r2SCAN shifted to the HSE06 gap run on orthorhombic LaGaO3 finished: refractive index n (λ → ∞) = 2.06, optical dielectric constant = 4.26, real part of the complex refractive index at 589 nm = 2.10, optical anisotropy Δn in the long-wavelength limit = 0.029, optical anisotropy Δn (589 nm) = 0.031, Abbe coefficient = 43
r2SCAN+rVV10 shifted to the HSE06 gap run on Ag2AuNpCl8 in P-1, triclinic finished: refractive index n (λ → ∞) = 2.06, optical dielectric constant = 4.26, real part of the complex refractive index at 589 nm = 2.29, optical anisotropy Δn in the long-wavelength limit = 0.245, optical anisotropy Δn (589 nm) = 0.549, direct absorption edge (α = 1 μm⁻¹) = 1.66 eV
r2SCAN shifted to the HSE06 gap+SOC run on Li3BiS3 in R-3, rhombohedral finished: refractive index n (λ → ∞) = 2.63, optical dielectric constant = 6.91, real part of the complex refractive index at 589 nm = 3.02, optical anisotropy Δn in the long-wavelength limit = 0.044, optical anisotropy Δn (589 nm) = 0.017, direct absorption edge (α = 1 μm⁻¹) = 2.39 eV
r2SCAN+U shifted to the HSE06 gap run on Cd2FeGeO4 in P1 finished: refractive index n (λ → ∞) = 2.46, optical dielectric constant = 6.06, real part of the complex refractive index at 589 nm = 3.24, optical anisotropy Δn in the long-wavelength limit = 0.210, optical anisotropy Δn (589 nm) = 0.884, direct absorption edge (α = 1 μm⁻¹) = 2.01 eV
r2SCAN shifted to the HSE06 gap run on RbSr2RuO5 in Immm, orthorhombic finished: refractive index n (λ → ∞) = 2.17, optical dielectric constant = 4.73, real part of the complex refractive index at 589 nm = 2.34, optical anisotropy Δn in the long-wavelength limit = 0.159, optical anisotropy Δn (589 nm) = 0.287, Abbe coefficient = 6.7
r2SCAN shifted to the HSE06 gap run on γ-LiIO3 finished: refractive index n (λ → ∞) = 1.86, optical dielectric constant = 3.45, real part of the complex refractive index at 589 nm = 1.90, optical anisotropy Δn in the long-wavelength limit = 0.195, optical anisotropy Δn (589 nm) = 0.211, Abbe coefficient = 31 [experiment: LiIO3 (P63): refractive index 1.86 (single crystal), electronic permittivity 3.06 (along c, measured optical dielectric tensor); LiIO3 (α, P63): size of the birefringence 0.1406 (single crystal, at 1060 nm)]
r2SCAN shifted to the HSE06 gap run on ScInF6 in R-3 finished: refractive index n (λ → ∞) = 1.45, optical dielectric constant = 2.09, real part of the complex refractive index at 589 nm = 1.46, optical anisotropy Δn in the long-wavelength limit = 0.003, optical anisotropy Δn (589 nm) = 0.003, Abbe coefficient = 77
r2SCAN+rVV10 shifted to the HSE06 gap run on AgBr2Cl in Cm, monoclinic finished: refractive index n (λ → ∞) = 2.54, optical dielectric constant = 6.44, real part of the complex refractive index at 589 nm = 3.11, optical anisotropy Δn in the long-wavelength limit = 1.558, optical anisotropy Δn (589 nm) = 2.563, direct absorption edge (α = 1 μm⁻¹) = 2.11 eV
r2SCAN shifted to the HSE06 gap run on Ag2NbO2(PO4) in C2/m, monoclinic finished: refractive index n (λ → ∞) = 1.96, optical dielectric constant = 3.83, real part of the complex refractive index at 589 nm = 2.00, optical anisotropy Δn in the long-wavelength limit = 0.133, optical anisotropy Δn (589 nm) = 0.147, Abbe coefficient = 30
r2SCAN shifted to the HSE06 gap run on Cs3Rb2PuF9 in P-3m1 finished: refractive index n (λ → ∞) = 1.43, optical dielectric constant = 2.05, real part of the complex refractive index at 589 nm = 1.44, optical anisotropy Δn in the long-wavelength limit = 0.019, optical anisotropy Δn (589 nm) = 0.020, Abbe coefficient = 83
r2SCAN shifted to the HSE06 gap run on Ru2O3F3 in R-3, rhombohedral finished: refractive index n (λ → ∞) = 3.48, optical dielectric constant = 12.1, real part of the complex refractive index at 589 nm = 3.99, optical anisotropy Δn in the long-wavelength limit = 1.021, optical anisotropy Δn (589 nm) = 1.257, direct absorption edge (α = 1 μm⁻¹) = 1.35 eV
r2SCAN shifted to the HSE06 gap run on 10H-SiC in P3m1, trigonal finished: refractive index n (λ → ∞) = 2.50, optical dielectric constant = 6.25, real part of the complex refractive index at 589 nm = 2.57, optical anisotropy Δn in the long-wavelength limit = 0.037, optical anisotropy Δn (589 nm) = 0.045, Abbe coefficient = 31 [experiment: SiC (phase not stated): refractive index 2.55, electronic permittivity 6.7 (table mostly at 300 K), size of the birefringence 0.043 (single crystal, at 589 nm)]
r2SCAN+U shifted to the HSE06 gap run on MgFe2O(PO4)2 in Pnma, orthorhombic finished: refractive index n (λ → ∞) = 1.82, optical dielectric constant = 3.33, real part of the complex refractive index at 589 nm = 1.88, optical anisotropy Δn in the long-wavelength limit = 0.058, optical anisotropy Δn (589 nm) = 0.065, Abbe coefficient = 18
r2SCAN shifted to the HSE06 gap run on PtSi64 in R-3m, rhombohedral finished: refractive index n (λ → ∞) = 3.46, optical dielectric constant = 12.0, real part of the complex refractive index at 589 nm = 3.96, optical anisotropy Δn in the long-wavelength limit = 0.085, optical anisotropy Δn (589 nm) = 0.112, direct absorption edge (α = 1 μm⁻¹) = 1.47 eV
r2SCAN+U shifted to the HSE06 gap run on MgMnAu2O6 in C2/c, monoclinic finished: refractive index n (λ → ∞) = 2.52, optical dielectric constant = 6.34, real part of the complex refractive index at 589 nm = 2.76, optical anisotropy Δn in the long-wavelength limit = 0.529, optical anisotropy Δn (589 nm) = 0.674, direct absorption edge (α = 1 μm⁻¹) = 2.45 eV
r2SCAN+rVV10 shifted to the HSE06 gap run on NaBaScCl6 in P-31c, trigonal finished: refractive index n (λ → ∞) = 1.69, optical dielectric constant = 2.85, real part of the complex refractive index at 589 nm = 1.72, optical anisotropy Δn in the long-wavelength limit = 0.001, optical anisotropy Δn (589 nm) = 0.001, Abbe coefficient = 37